[r²SCAN] Sc₆WO₁₂ [R3̄, #148]: volume = 11 Å³/atom [expt.: volume 11.66 Å³/atom (diffraction)]
[r²SCAN] Ti₃Ru₄Zn [R3̄m, #166], (101̄1) surface plane, top layer Zn, then Ru and, on the other side, top layer Ru, then Ti, Ru, Ti, Ru and Ti: mean surface energy = 2.65 J/m², mean tensile surface stress averaged over directions = 2.1 N/m
[r2SCAN+rVV10] WSi₂ (001) deposited on KAs (001): shortest distance across = 3.23 Å, interface dipole = 2.60 eV
[r²SCAN] Ba₃GaAlSi₂ [Imm2, #44]: mean Bader basin volume (Ba) = 31.0 Å³, mean Bader basin volume (Ga) = 28.2 Å³, mean Bader basin volume (Al) = 17.2 Å³, mean Bader basin volume (Si) = 39.7 Å³
[r²SCAN] La₃Co₂Ni₄ [C2/m, #12]: log moment slope with log volume = 1.12, hydrostatic bulk modulus = 85.2 GPa
[r2SCAN+rVV10] Na₂SO₄·8H₂O [P1̄, #2]: volume = 8 Å³/atom [expt.: volume 8.45 Å³/atom (293 K, diffraction)]
[LDA] CsSrBi [P4/nmm, #129], at 3 GPa: hole mass (harmonic mean over directions) = 0.684 m_e, shear modulus (Hill average) = 4.14 GPa, Young's modulus (Hill average) = 11.87 GPa, elastic constant C11 = 39.96 GPa, elastic constant C12 = 22.03 GPa
[r²SCAN] BaLaBiO4 [Imma]: electron effective mass = 0.77 m_e
[r2SCAN+U] orthorhombic GdMn₂O₅: bulk modulus = 173 GPa
[r2SCAN+rVV10] Cs₂Sr₃Cl₈ [C2/m, #12]: electron effective mass = 0.50 m_e
[r²SCAN] TiMnIrGe [F-43m], at 300 K: frequency below which heat is carried (50%) = 87 cm-1, frequency below which heat is carried (90%) = 201 cm-1
[r²SCAN] Ta₃Nb₄W₄ [C2/m, #12]: states at the Fermi level = 0.90 per eV per atom
[r²SCAN] Ba₃Ca₄Mg [P4/mmm, #123]: density = 2.55 g/cm³
[r²SCAN] hexagonal PuGa₃: states at the Fermi level = 0.67 per eV per atom
[r²SCAN] ZrO2 [P42/nmc], -2% uniaxial strain along [001]: mean transverse strain = 0.221 %
[PBEsol] TaW₂Ru [Pm, #6]: Poisson's ratio (Hill average) = 0.315, longitudinal speed of sound in a polycrystal = 5.115 km/s, transverse speed of sound in a polycrystal = 2.659 km/s, elastic Debye temperature = 354.7 K
[r2SCAN+rVV10] NiAl (110) deposited on NiO (100): shortest distance across = 1.89 Å, interface dipole = 0.95 eV
[HSE06] pyrochlore Lu₂V₂O₇ [Fd3̄m, #227], -1.2% uniaxial strain along [110]: volume = 11 Å³/atom
[r2SCAN+rVV10] C₁₀H₄Cl₄N₂O₂ [C2/c, #15]: field gradient Vzz (O) = 14.1 ×10²¹ V/m², field gradient's asymmetry (O) = 0.26, quadrupole coupling size (O) = 8.75 MHz, highest NQR line (O) = 2.59 MHz, field gradient Vzz (N) = -7.96 ×10²¹ V/m², field gradient's asymmetry (N) = 0.06
[r²SCAN] SnGeO₃ [Cmcm, #63]: formation energy = -1.5 eV/atom
[r²SCAN] Nb₃SiC [Cmcm, #63]: plasma energy = 3.6 eV, root mean square Fermi speed = 0.41 ×10⁶ m/s, states of both spins at Fermi level = 0.44 per eV per atom, electron phonon coupling lambda = 0.46, transport electron phonon coupling = 0.50, phonon energy below which half of the transport coupling lies = 23 meV
[r²SCAN] CaAl2SiO6 [P21/c]: hole mass (along b) = 1.9 m_e, hole mass (along c) = 5.0 m_e
[r²SCAN] calcium zirconate (CaZrO₃) [P4/mbm, #127]: energy above hull = 80 meV/atom, cohesive energy = 6.77 eV/atom, density = 4.51 g/cm³ [expt.: CaZrO3 (perovskite type, Pnma): density 4.621 g/cm³ (X-ray cell volume)]
[a dielectric-dependent hybrid+SOC] junction between PbZrO₃ and SrZrₓSn₁₋ₓO₃ (x = 0.75) grown on PbZrO₃(001): hole barrier from the first layer into the second = 1.28 eV, calculated first layer's gap = 3.49 eV, calculated second layer's gap = 6.14 eV